r2SCAN meta-GGA run on InAl2As3 (space group P3m1, no. 156) finished: volume = 25 Å³/atom
DFT (PBE) run on Ca3Ni7B2 (space group R-3m, no. 166) finished: volume = 14 Å³/atom; vs experiment: volume 13.71 Å³/atom (diffraction)
r2SCAN meta-GGA run on Li2ScGaO4 (space group I-4m2, no. 119) finished: volume = 9 Å³/atom
r2SCAN+rVV10 run on TlFeBr3 (space group Pnma) finished: volume = 27 Å³/atom
r2SCAN+rVV10 run on ScHfI6 (space group R-3) finished: volume = 41 Å³/atom
r2SCAN meta-GGA run on SrHgSn2O6 (space group R32, no. 155) finished: volume = 13 Å³/atom
DFT (PBEsol) run on GaAl2NP2 (space group P3m1, no. 156) finished: volume = 17 Å³/atom
r2SCAN+rVV10 run on RbGdS2 (space group R-3m) finished: volume = 28 Å³/atom; vs experiment: volume 27.92 Å³/atom (293 K, diffraction)